Calculated properties

alpha-LiAlO₂ (space group R3̄m), -1.5% uniaxial strain along [0001] by PET-OMat-S (machine-learned potential) => volume per atom 8 Å³/atom [observed: unstrained LiAlO2 (P41212): volume = 10.43 Å³/atom (345 K, diffraction)]
wurtzite AlAs (space group P6₃mc) by PW91 => computed minimum direct band gap 1.778 eV [observed: AlAs (F-43m): smallest direct gap = 3.13 eV (Gamma-Gamma)]
YOBr (space group R3̄m), temperature: 300, mass of: Y, mass: 132.0 by Boltzmann equation in r2SCAN+rVV10, with Y's mass set to 132 => directionally averaged κL at 300 K from the r2SCAN phonon BTE with one element's mass altered 11.33 W/(m K), lattice thermal conductivity along the most conductive direction at 300 K (BTE, r2SCAN, atomic mass of one element changed) 16.20 W/(m K), lowest directional κL at 300 K (r2SCAN, phonon BTE, mass of one element altered) 1.59 W/(m K), ratio of κph along the most conductive direction to that along the least conductive at 300 K with one element assigned a different mass (Boltzmann transport, r²SCAN meta-GGA) 10.17, orientationally averaged lattice thermal conductivity κl at 300 K with monoisotopic elements and mass substitution on one species (Peierls–Boltzmann equation, r2SCAN) 11.51 W/(m K), mean relative phonon linewidth at 300 K (BTE, r2SCAN, one element's mass changed) 1.1 %
LiBiPt₂O₄ (space group P4/nmm) by DFT-r2SCAN => net magnetization 0.0 Bohr magnetons per atom
cubic Rb₃Bi (space group Fm3̄m) by r2SCAN+rVV10 => volume per atom 44 Å³/atom
Rb₂Zn₃O₄(001) surface (space group Ibam) by r2SCAN+rVV10 => specific surface energy 0.6 J/m²
NaBO₂ (space group R3̄c) by DFT-r2SCAN => highest zone-centre vibrational wavenumber excluding the longitudinal-optical (LO) shift 1582 cm-1, dominant Raman peak frequency for shifts greater than 50 cm⁻¹ 627 cm-1, Raman scattering efficiency of the strongest peak above 50 cm⁻¹ 25.3 10⁻⁹ per cm and steradian, total Raman dS/dΩ (non-LO modes with ω > 50 cm⁻¹) 69.3 10⁻⁹ per cm and steradian, Raman peak area ratio A_strongest/A_total for non-LO modes above 50 cm⁻¹ 37 %
BaMnO₂ (space group P3₁21), double counting: following, kelvin: 600 by PBEsol+DMFT at 600 K => DMFT magnetic-ion character of the band-edge states (lesser of the two edge values, 0 if there is no gap or a broad band defines it) 2 %, mean persistent Mn moment (DMFT) 4.7 Bohr magnetons
MgGe (space group P4/mmm) by DFT-r2SCAN => volume per atom 19 Å³/atom
CrO(SO4) (space group C2/c) by r2SCAN+U (remark: the magnetic order is undecided) => net magnetization 0.0 Bohr magnetons per atom
WGeSi (space group I4mm) by DFT-PBEsol => directionally averaged resistivity–mean free path product 43.08 10⁻¹⁶ Ω m², bulk resistivity × MFP, basal plane 48.89 10⁻¹⁶ Ω m², ρλ product along [001] 34.81 10⁻¹⁶ Ω m², ν_VRH 0.186, longitudinal wave velocity of the polycrystalline aggregate 6.238 km/s, aggregate shear-wave velocity VS 3.874 km/s
Pt₅AgSi (space group P4/mmm) by DFT-r2SCAN => minimum eigenvalue of the electron-phonon resistivity tensor ρe-ph at 300 K 12.50 micro-ohm cm
ThUAs₂ (space group P4/mmm) by DFT-r2SCAN => formation energy from the elements -1.4 eV/atom
ScCl₃ (space group R3̄), no spin by r2SCAN+rVV10 => formation energy from the elements -2.5 eV/atom [observed: ScCl3 (R-3): formation enthalpy = -925.1 kJ/mol (298 K)]
CdSnPBi (space group R3m) by DFT-r2SCAN (remark: doubtful: it includes the strain energy of another functional's geometry) => formation energy from the elements 0.0 eV/atom
In₅Sn₂ (space group R3̄m) by r2SCAN+rVV10 => net magnetization 0.0 Bohr magnetons per atom
δ-NbH₂, +1.2% uniaxial strain along [001] by DFT-PBEsol => frequency of the lowest Γ-point optical mode (negative values denote imaginary frequencies) 1109 cm-1, phonon-limited basal-plane resistivity at 300 K 11.95 micro-ohm cm, c-axis ρe-ph at 300 K 10.97 micro-ohm cm, electron-phonon coupling constant λ 0.399, electron mean free path λ (300 K) 7.418 nm
Be₄SiN₄ (space group I2₁3) by DFT-r2SCAN => volumetric mass density 2.97 g/cm³, energy above the lowest-energy combination of other phases 29 meV/atom, cohesion energy 5.61 eV/atom
LaAsS (space group Pnma) by r2SCAN+rVV10 => volumetric mass density 5.74 g/cm³, density of states at the Fermi level 0.002 per eV per atom
Mn4AsTe3 (space group P-6m2), double counting: fixed, kelvin: 600 by PBEsol+DMFT at 600 K with a fixed double counting => DMFT magnetic-ion character of the band-edge states (lesser of the two edge values, 0 if there is no gap or a broad band defines it) 0.0 %, mean persistent Mn moment (DMFT) 4.0 Bohr magnetons
Sr₃CuZnSb₃ (space group R3) by DFT-PBE => formation energy from the elements -0.7 eV/atom
BaSr₂Pt₃ (space group Cmcm) by r2SCAN+rVV10 => formation energy from the elements -0.8 eV/atom
Mg₂Si (space group Fm3̄m), -0.5% biaxial strain in the (110) plane by DFT (LDA) => volume per atom 20 Å³/atom [observed: unstrained Mg2Si (Fm-3m): volume = 21.34 Å³/atom (diffraction)]
VPtSe₂Te₂ (space group Cm), sheet, 1 layer by PBE+D3(BJ) => cleaving energy 0.6 J/m²
SrTiSiO₅ (space group C2/c) by DFT-HSE06 => computed Eg 4.5 eV
Ba₄Co₂Sc₂O₁₁ (space group R3̄m) by r2SCAN+U => volumetric mass density 5.38 g/cm³, energy above the lowest-energy combination of other phases -8 meV/atom
MnCoSi (space group Pnma), (100) surface, 8.4 Å film by BLYP => work function 3.3 eV
CsCdBr3 (space group P63/mmc) by DFT-HSE06 => computed Eg 4.1 eV [observed: optical gap = 4.1 eV (experimental value quoted from earlier work)]
Ba₆CdSn₃Nb₂O₁₈ (space group I4mm) by DFT-r2SCAN => modulus of elasticity in shear 85 GPa, Young's modulus E 213 GPa
CsCl-type NiGa by DFT-r2SCAN => net magnetization 0.0 Bohr magnetons per atom
CaF2 (space group Fm-3m), +0.5% uniaxial strain along [001] by PBEsol+D3(BJ) => computed minimum direct band gap 7.597 eV [observed: unstrained CaF2 (Fm-3m): smallest direct gap = 12.1 eV (far-UV reflectance)]
ZnGeAs₂ (space group R3m), +3.6% shear strain between [1-100] and [0001] by DFT-r2SCAN (remark: doubtful: the k-mesh, or the interpolation on it, may be too coarse) => DOS within ~0.2 eV of EF 0.125 states/eV per atom